DFT results

crystal, symmetry, system, functional, remark, result, experiment
SrCoF₅, "C2/c, #15", -, r²SCAN+U and HSE06, -, ε(0) 6.8, -
Co₄Al₅Si(010), "C2/m, #12", 7.9 Å film, PET-OMat-S (machine-learned potential), -, surface formation energy 1.76 J/m2, -
Ti₅Au₂C₃, "R-3m, #166", -, r²SCAN, -, atomic volume 13.1 Å³/atom, -
Ba₃InAsP₂, "Cmce, #64", "light: sun, lifetime: 1, gap: HSE06, bands: semilocal", "HSE06, with r²SCAN's spin-orbit correction", -, calculated bandgap of the PV cell absorber 1.24 eV, -
wurtzite AlN, -, titanium on the aluminum site complexed with hafnium on the aluminum site, PBE0, -, complex binding energy for Hf_Al⁺ + Ti_Al⁺ -> (Hf_Al–Ti_Al)²⁺ (positive if bound) -0.51 eV; complex binding energy for Hf_Al⁺ + Ti_Al⁰ -> (Hf_Al–Ti_Al)⁺ (positive if bound) 0.21 eV; complex binding energy for Hf_Al⁰ + Ti_Al⁰ -> (Hf_Al–Ti_Al)⁰ (positive if bound) 1.00 eV; complex binding energy for Hf_Al⁰ + Ti_Al⁻ -> (Hf_Al–Ti_Al)⁻ (positive if bound) 0.91 eV, -
ZrZn₃, "Pm-3m, #221", -, PBEsol, -, Debye temperature from elastic constants 347.7 K, -
SbH₂Cl₆, "C2/c, #15", -, r²SCAN+rVV10, -, me* 22.00 m_e, -
ordered Sn₀.₅Ge₀.₅O₂, "I4₁md, #109", negative charge carriers (e⁻), HSE06+SOC, -, thermopower at 300 K for a doping level of 1e+18 cm⁻³ -314 μV/K; thermopower at 300 K for a doping level of 1e+19 cm⁻³ -137 μV/K; thermopower at 300 K for a doping level of 1e+20 cm⁻³ -36 μV/K, -
Pd4Co5Ni, P-6m2, -, r²SCAN, -, net magnetization 1.15 Bohr magnetons per atom, -
Fr₂AgAmI₆, "Fm-3m, #225", -, r²SCAN+rVV10, -, highest nuclear quadrupole resonance frequency of iodine 114 MHz, -
B2 PdAl, "Pm-3m, #221", "titanium on the aluminum site, 1 in 16", PBEsol, doubtful, substitution energy 0.77 eV, -
Mg₂PN₃, "Cmc2₁, #36", -, mBEEF, -, calculated max. energy gap near EF 4.518 eV; calculated occupied-unoccupied gap 4.518 eV, "band gap = 5.3 eV (powder, N K-edge X-ray emission and absorption spectroscopy)"